DFT results

Within HSE06, CsMg4Bi3 (P4/mmm) is found to have a theoretical band gap of 1.14 eV.

The (010) surface of CaLaN3 (Cm) was studied in r2SCAN, where its E_surf equals 1.00 J/m².

SrCoCl4 (No. 88) was studied in r2SCAN+U+rVV10, where its electric field gradient Vzz at Sr equals -0.42 ×10²¹ V/m², its asymmetry parameter of the electric field gradient at Sr equals 0.00, its magnitude of e²qQ/h at the Sr site equals 3.06 MHz, its Sr NQR frequency ν_NQR (highest line) equals 0.511 MHz, its electric field gradient Vzz at Co equals 2.95 ×10²¹ V/m² and its asymmetry parameter of the electric field gradient at Co equals 0.00.

Na2HgMnCl6 (No. 146) was studied in DD-r2SCANH, where its net magnetic moment μ equals 0.50 μB/atom.

Within r2SCAN shifted to the HSE06 gap, double perovskite Ba2HoSbO6 (remark: 4f levels left out) is found to have a refractive index in the long-wavelength limit of 1.93, a high-frequency dielectric constant of 3.73, a real part of the complex refractive index at 589 nm of 1.96, an Abbe number Vd of 47, a direct-transition absorption onset at α = 1 × 10⁴ cm⁻¹ of 6.15 eV and a theoretical absorption onset energy minus bandgap of 0.54 eV.

Within r2SCAN, Li2CdSiO4 (No. 62) (at 300 K) is found to have a median group speed of heat-carrying modes in the direction of best heat conduction of 2.2 km s⁻¹ and a median τ of heat-carrying phonons along the κ_max direction of 16 ps.

Y2GeI2 (R-3m) was studied in HSE06, where its theoretical minimum direct band gap equals 1.02 eV, its theoretical energy gap including spin-orbit interaction equals 0.45 eV and its theoretical direct band gap with SOC equals 1.01 eV.

tetragonal Ni12P5 was studied in r2SCAN, where its average volume per atom equals 10.8 A^3/atom. In experiments on it, the volume is 11.15 Å³/atom (diffraction).

Within r2SCAN, Rh2TaGe (No. 63) is found to have a g(EF) of 0.33 per eV per atom.

Hg2SeS (I-42d) was studied in r2SCAN+rVV10 (remark: without LO-TO splitting), where its highest Γ-point phonon frequency equals 267 cm⁻¹.

A copper substitutional on aluminum (CuAl) in amorphous O-Al-Si (25 at.% Al and 12.5 at.% Si, balance O) (mean over sites, Fermi level at the valence band's top, against fcc Cu and fcc Al) was studied in r2SCAN (remark: the same calculation in HSE06 failed its lab check; a learned potential made the glass), where its ΔHf of the defect, charge state +1 equals 7.61 eV, its ΔHf of the defect, charge state 0 equals 7.46 eV, its ΔHf of the defect, charge state -1 equals 8.40 eV and its ΔHf of the defect, charge state -2 equals 11.72 eV.

RhIn3 (No. 194) was studied in PBEsol, where its ΔHf equals -0.17 eV atom⁻¹.

Within r2SCAN, RhPt4 (No. 166) is found to have a bulk modulus K of 258 GPa.

Within r2SCAN, SrPdGaSi2 (No. 119) is found to have a ΔHf of -0.57 eV atom⁻¹.

Within r2SCAN+SOC, valence-band holes in AgGaSeS (No. 9) is found to have a Seebeck coefficient (1e+18 cm⁻³ doping, 600 K) of 646 μV K⁻¹, a Seebeck coefficient (1e+19 cm⁻³ doping, 600 K) of 450 μV K⁻¹, a Seebeck coefficient (1e+20 cm⁻³ doping, 600 K) of 268 μV K⁻¹ and a Seebeck coefficient (1e+21 cm⁻³ doping, 600 K) of 132 μV K⁻¹.

O dopant on the interfacial As site of the NiAl(001)/GaAs(001) contact (1.56×10¹⁴ per cm²) was studied in r2SCAN (remark: an idealized interface; this method failed its lab check on Si and Ge), where its electron SBH equals 0.55 eV and its hole barrier height equals 0.41 eV.

Within r2SCAN+U, Ra2YWO6 (No. 166) is found to have a net magnetic moment μ of 0.00 μB/atom.

Within r2SCAN, Ba2PbB6O12 (No. 167) (at 300 K) is found to have a median vg (heat carriers) of 2.1 km s⁻¹.

3R-BN was studied in DD-r2SCANH, where its theoretical band gap equals 6.77 eV. As measured, it has an optical gap of 5.95 eV (3-layer polytype, 8 K, micro-photoluminescence).

Within r2SCAN, Bi6MgO7(PO4)2 (No. 5) is found to have an energy above hull (E_hull) of 0.0 meV atom⁻¹, an atomization energy per atom of 4.56 eV atom⁻¹, a density ρ of 7.58 g cm⁻³ and a formation enthalpy with spin-orbit coupling of -1.744 eV atom⁻¹.

RbSrSb (No. 194) was studied in SCAN+rVV10, where its orientationally averaged effective hole mass (harmonic average) equals 0.182 m₀.

V2AuGa (P4/mmm) was studied in r2SCAN, where its worst-axis ρ0λ equals 32.0 ×10⁻¹⁶ Ω m².

Sr2BaIn (No. 99) was studied in SevenNet-0 (machine-learned potential) (remark: without LO-TO splitting), where its highest Γ-point phonon frequency equals 89 cm⁻¹.

CaPt3In6 (No. 11) was studied in r2SCAN, where its g(EF) equals 0.37 per eV per atom.

Within PBEsol, Hf3InN (Pm-3m) is found to have a 589 nm reflectivity of 42.48 %, a real part of the complex refractive index at 589 nm of 3.901, an extinction coefficient κ (λ = 589 nm) of 1.763, a real part of the complex refractive index at 193 nm of 1.688 and an extinction coefficient κ (λ = 193 nm) of 2.050.

Within r2SCAN, Sc5Pt4Al (No. 123) is found to have a color coordinate L* of 75, a CIELAB a* of 0.00, a CIE b* of 22 and a chroma C* of 22.

FePt6Al (No. 123) was studied in r2SCAN, where its intraband plasma frequency equals 4.08 eV, its √⟨v_F²⟩ equals 3.73 ×10⁵ m/s, its ρ0λ product equals 11.8 ×10⁻¹⁶ Ω m², its ωp,min equals 4.02 eV, its largest principal plasma frequency equals 4.10 eV and its ρ0λ along the best axis equals 11.5 ×10⁻¹⁶ Ω m².

Within r2SCAN+rVV10, ordered TlTe0.5Se1.5 (No. 15) is found to have an electric field gradient Vzz at Tl of 8.17 ×10²¹ V/m², an asymmetry parameter of the electric field gradient at Tl of 0.39, an electric field gradient Vzz at Te of 8.68 ×10²¹ V/m² and an asymmetry parameter of the electric field gradient at Te of 0.90.

Within HSE06+D3(BJ), Ti2Pt3S3Se7 (No. 156) (+3.6% shear strain between [11-20] and [1-100]) is found to have an electronic density of states near the Fermi level (within about 0.4 eV) of 0.106 states/eV per atom.

Within r2SCAN, Cd2Ru(CN)6 (No. 162) is found to have an ω_max of 2167 cm⁻¹, an arithmetic mean of the phonon frequencies of 541 cm⁻¹, a first-moment Debye temperature of 1039 K, a maximum phonon gap of 1446 cm⁻¹, an E_ZPE of 100.7 meV atom⁻¹ and a gravimetric heat capacity at constant volume (298 K) of 0.546 J/(g K).

YPd3P (No. 107) was studied in HSE06, where its average volume per atom equals 17.2 A^3/atom.

Within r2SCAN, K4(O2)6Cl (No. 204) is found to have an average Bader charge of K of 0.89 e, an average Bader charge of Cl of -0.85 e and an average Bader charge of O of -0.23 e.